First-principles data

tetragonal Ni2La2O5 [P42/m] | HSE06 | electronic permittivity 4.88 | refractive index 2.21 | birefringence 0.148 | reflectance below the gap 0.142 | electronic polarisability 15.9 Å³ per formula unit
rhombohedral PaRbN2 [R-3m] | HSE06 | theoretical least direct gap 3.31 eV | theoretical band gap with spin-orbit coupling 2.72 eV | theoretical least direct gap with spin-orbit coupling 2.91 eV
tetragonal Zn5AuPt2 [I4/mmm] | r2SCAN | unscreened plasma energy of free electrons 7.66 eV | least unscreened plasma energy over polarisations 6.87 eV | lowest plasmon 12.56 eV | plasmonic quality −ε1/ε2 at 633 nm 1.9 | sunlight absorbed by an opaque piece 23 % | daylight through a 10 nm film 39 %
trigonal Zn2Cu2Ca3As4 [P-3m1], dysprosium incorporated on the calcium sublattice, site 1a at 0 0 0, in the growth that favours it most | r²SCAN with HSE06 band edges | formation energy with Fermi level in mid gap 1.04 eV
Au2SnP2 [Cmcm] | r2SCAN | colour CIELAB (L*) 76 | colour CIELAB (a*) -4 | colour CIELAB (b*) 3 | colour CIELAB (C*) 5
hexagonal Ca7H12Cl2 [P-6] | r2SCAN | electrons per atom (filled shells, H 1s) 1.6 | band centre from the valence band top (filled shells, H 1s) -1.26 eV | electrons per atom (filled shells, Cl 3p) 5.8 | band centre from the valence band top (filled shells, Cl 3p) -3.54 eV
orthorhombic SnCoFe2 (100) [Cmcm] | r2SCAN | work function 4.32 eV
rhombohedral Zn3TeO6 (zinc orthotellurate) [R3] | r2SCAN | largest Pockels coefficient 1.37 pm/V | largest n3r 12.1 pm/V | largest n3r over the permittivity along the field 0.81 pm/V
cubic ZnRu2Ge [Fm-3m] | r2SCAN | mean Bader basin volume (Ru) 15.5 Å³ | mean Bader basin volume (Zn) 10.0 Å³ | mean Bader basin volume (Ge) 12.3 Å³
rhombohedral AlCo5Si2 [R-3m] | PBEsol+DMFT at 600 K with a fixed double counting | magnetic ions' share of the states at the poorer edge of the gap by DMFT, taken as 0 if there is no gap or a wide band sets it 0.00 %
tetragonal LiScO2 (lithium scandate) [I41/amd] | r2SCAN | nearest neighbours (Li–O) 2.10 Å | nearest neighbours (Sc–O) 2.10 Å
tetragonal Al3PdSr [I4mm] | HISS | density of states within about 0.2 eV of the Fermi level 0.331 states/eV per atom
orthorhombic Mn2Co2MgO8 [Imm2] | r²SCAN+U | elastic constant (C44) 92.3 GPa | elastic constant (C55) 84.0 GPa | elastic constant (C66) 55.6 GPa
orthorhombic MoWO4 [Imm2] | PBEsol+DMFT | largest lasting moment of a d shell in the paramagnet 0.360 μB | largest instantaneous moment of a d shell 1.677 μB | mass enhancement of the quasiparticles 1.247
cubic barium fluoride [Fm-3m] | PET-OMAD, harmonic, on a structure that the potential relaxed and DFT didn't (remark: without LO-TO splitting) | highest zone-center phonon 236 cm-1 [measured: highest zone-centre phonon = 240.9 cm⁻¹ (fluorite, single crystal, 300 K, Raman spectroscopy)]
orthorhombic Cu2Pd2Sr3Ge4 [Immm] | r2SCAN | shear modulus 33.8 GPa | Young's modulus 87.5 GPa | Poisson ratio 0.29 | density 6.25 g/cm³ | hydrostatic bulk modulus 69.2 GPa | universal anisotropy index 0.15
rhombohedral Y3N2F2 [R-3m] | r²SCAN+D4 | shear modulus 82 GPa | Young's modulus 202 GPa
monoclinic C7H6S4 [P21/c] | r²SCAN+rVV10 | nearest neighbours (C–H) 1.09 Å | nearest neighbours (C–C) 1.37 Å | nearest neighbours (C–S) 1.66 Å
cubic Li3SbO4 (lithium orthoantimonate) [P-43n] | PBEsol | formation energy -1.72 eV/atom
tetragonal SnFe7N2 (100) [P4/mmm], top layer Fe4N2, then Fe3Sn | r2SCAN | work function 4.17 eV
tetragonal InCo2Se2 [I4/mmm] | r²SCAN+rVV10 | magnetic moment 0.00 μB/atom
tetragonal Y2BC2 [I4/mmm] | r2SCAN | field gradient Vzz (Y) 11.0 ×10²¹ V/m² | field gradient's asymmetry (Y) 0.00 | field gradient Vzz (B) -2.85 ×10²¹ V/m² | field gradient's asymmetry (B) 0.00 | quadrupole coupling size (B) 2.80 MHz | highest NQR line (B) 1.40 MHz
YVO4 [I41/amd], -1.5% biaxial strain in the (001) plane | HSE06+BSE | binding energy of the lowest direct exciton 1.002 eV | energy of the lowest bright exciton 3.984 eV | refractive index at 589 nm with excitons 2.125 [measured: unstrained YVO4 (I41/amd): refractive index = 1.97 (at 800 nm)]
tetragonal Zn4SrLi2 [I4/mmm] | r2SCAN | volume 18.6 Å³/atom